* four-layer hexagonal barium ruthenium trioxide (BaRuO3), double counting: following, kelvin: 600: PBEsol+DMFT at 600 K magnetic-ion character at the poorer band edge in DMFT, set to 0 if gapless or if a wide band determines the gap 0.0 %, electronic heat capacity coefficient by DMFT 21.0 mJ/(mol K²)
* orthorhombic Re<sub>3</sub>SnAs<sub>3</sub>P<sub>3</sub> [Fmm2], element: Sn: a learned potential, harmonic, at constant volume, on a structure that the potential relaxed and DFT didn't MLIP harmonic C<sub>V</sub>(298 K) 223 J/(mol K)
* perovskite potassium trifluoronickelate (KNiF3): harmonic phonons (r2SCAN+U, with PBE+U's Born charges) vibrational contribution to the entropy at T = 298 K from r2SCAN with a Hubbard U correction 133.0 J/(mol K), r2SCAN+U frequency of the lowest cell-doubling zone-boundary phonon (imaginary modes listed as negative) 79 cm⁻¹, ratio of upper to lower edge of the lowest phonon band gap (r2SCAN+U, 1 if no gap) 1.09, ω<sub>max</sub>(Γ) (r2SCAN+U, no LO-TO splitting) 446 cm⁻¹, frequency of the most unstable phonon mode from r²SCAN+U (negative, or 0 if all modes are stable) 0 cm⁻¹, lowest optical phonon frequency at Γ from r2SCAN+U (negative if imaginary) 139 cm⁻¹; vs experiment: highest zone-centre phonon = 447.5 cm⁻¹ (infrared reflectivity fit)
* AsTe [Fm-3m]: r2SCAN+rVV10, harmonic edge wavenumber ratio ν<sub>high</sub>/ν<sub>low</sub> for the first gap in the r2SCAN lattice vibration spectrum (1 in the absence of a gap) 1, zero-point energy (r2SCAN) 17.8 meV atom⁻¹, r2SCAN vibrational entropy at 298 K 91.6 J/(mol K)
* trigonal BaMg<sub>2</sub>Bi<sub>2</sub> [P-3m1]: PBEsol lowest zone-center optical phonon frequency (negative if imaginary) 50.75 cm⁻¹, mean linear thermal expansivity at 300 K 14.61 ppm/K, linear thermal expansion coefficient perpendicular to the c axis at 300 K 12.83 ppm/K, linear thermal expansion coefficient parallel to the c axis at 300 K 18.16 ppm/K, average Grüneisen parameter at 300 K 1.293, C<sub>p</sub> at 300 K 122.35 J/(mol K)
* delta-TiH2 [Fm-3m], double counting: fixed, kelvin: 600: PBEsol+DMFT at 600 K with a fixed double counting magnetic-ion character at the poorer band edge in DMFT, set to 0 if gapless or if a wide band determines the gap 0.0 %, electronic heat capacity coefficient by DMFT 6.3 mJ/(mol K²); vs experiment: TiH2 (phase not stated): Sommerfeld coefficient = 4.5 mJ/(mol K²)
* zinc-blende aluminium antimonide (AlSb): PBE mean linear thermal expansivity at 300 K 4.952 ppm/K, average Grüneisen parameter at 300 K 0.586, C<sub>p</sub> at 300 K 45.88 J/(mol K), third-law entropy at 298.15 K 66.80 J/(mol K); vs experiment: linear thermal expansion coefficient = 3.7 10⁻⁶/K (zincblende, 300 K), Grüneisen parameter = 0.6 (high-temperature value, thermal expansion), heat capacity = 48.4 J/(mol K) (273 K), standard entropy = 15.53 cal/(mol K) (298 K)
* LiMgSn4 [P4/mmm]: PBEsol, harmonic top-to-bottom frequency ratio of the lowest-lying gap in the PBEsol phonon spectrum (1 when there is no gap) 1.13, PBEsol zero-point energy 20.7 meV atom⁻¹, vibrational contribution to the entropy at T = 298 K from DFT-PBEsol 277.8 J/(mol K), harmonic lattice specific heat at 298 K computed with the PBEsol functional 144.6 J/(mol K)